hybrid DFT (HSE06) run on C10H8ClNO (P-1) finished: calculated smallest direct gap = 3.94 eV, calculated Eg (with SOC) = 3.88 eV
r2SCAN+U run on CuCoF3 (R-3c) finished: calculated smallest direct gap = 0.78 eV
hybrid DFT (HSE06) run on Ti3SBr4Cl3 (P3) finished: calculated smallest direct gap = 2.42 eV
DFT (r2SCAN) run on Y3Sb5O12 (I-43m) finished: calculated smallest direct gap = 3.63 eV, calculated Eg (with SOC) = 3.60 eV
hybrid DFT (HSE06) run on RuZnSn (Fdd2) finished: calculated smallest direct gap = 1.06 eV
r2SCAN+U run on CoMnBO5 (P-1) finished: calculated smallest direct gap = 1.62 eV
r2SCAN+rVV10 run on Pb6Bi2Se2S7 (R-3m) finished: calculated smallest direct gap = 0.61 eV, calculated Eg (with SOC) = 0.15 eV
hybrid DFT (HSE06) run on CoSb2O6 (P-31m) finished: calculated smallest direct gap = 3.24 eV, calculated Eg (with SOC) = 3.16 eV; vs experiment: CoSb2O6 (P42/mnm): optical gap = 1.82 eV (powder, UV-visible spectroscopy)
r2SCAN+rVV10 run on Na3YSc2Te6 (C2/m) finished: calculated smallest direct gap = 1.72 eV, calculated Eg (with SOC) = 0.82 eV
hybrid DFT (HSE06) run on CsAgBeF4 (P21/m) finished: calculated smallest direct gap = 5.05 eV, calculated Eg (with SOC) = 4.60 eV
DFT (r2SCAN) run on Cu2MnTe2 (P-3m1) finished: calculated smallest direct gap = 0.61 eV
hybrid DFT (HSE06) run on CsLiPaSe3 (Cmcm) finished: calculated smallest direct gap = 2.42 eV
hybrid DFT (HSE06) run on Li3Ta2NbIr3Ga3 (P3m1) finished: calculated smallest direct gap = 1.66 eV, calculated Eg (with SOC) = 1.25 eV
hybrid DFT (HSE06) run on HgIn2SnSe2S4 (I41/amd) finished: calculated smallest direct gap = 1.37 eV
hybrid DFT (HSE06) run on Ag2PbCdCl6 (R-3) finished: calculated smallest direct gap = 4.23 eV, calculated Eg (with SOC) = 3.73 eV, calculated Eg^dir (with SOC) = 3.91 eV
hybrid DFT (HSE06) run on C12H20O5 (C2) finished: calculated smallest direct gap = 5.84 eV, calculated Eg (with SOC) = 5.82 eV
hybrid DFT (HSE06) run on CaPa2MoO8 (Cmmm) finished: calculated smallest direct gap = 1.68 eV
r2SCAN0 run on Cs2HgSn3Se8 (P212121), structure relaxed with r2SCAN+rVV10 finished: calculated smallest direct gap = 2.73 eV; vs experiment: band gap = 1.96 eV (orthorhombic)
r2SCAN+U run on Na2Ce(CO3)(PO4) (P21/m) finished: calculated smallest direct gap = 2.02 eV
hybrid DFT (HSE06) run on RbK2OsO4 (I-4m2) finished: calculated smallest direct gap = 1.76 eV
PBE+D3 run on delafossite CuGaO2 (R-3m) finished: calculated smallest direct gap = 1.59 eV; vs experiment: CuGaO2 (Pna21): band gap = 1.47 eV (powder, diffuse reflectance absorption edge)
hybrid DFT (HSE06) run on KGaH2 (Cmcm) finished: calculated smallest direct gap = 1.80 eV, calculated Eg (with SOC) = 1.80 eV
r2SCAN+rVV10 run on Sr6Sb3P (P21/c) finished: calculated smallest direct gap = 1.23 eV, calculated Eg (with SOC) = 1.17 eV
hybrid DFT (HSE06) run on SrCa2Cl6 (P-31m) finished: calculated smallest direct gap = 6.98 eV, calculated Eg (with SOC) = 6.97 eV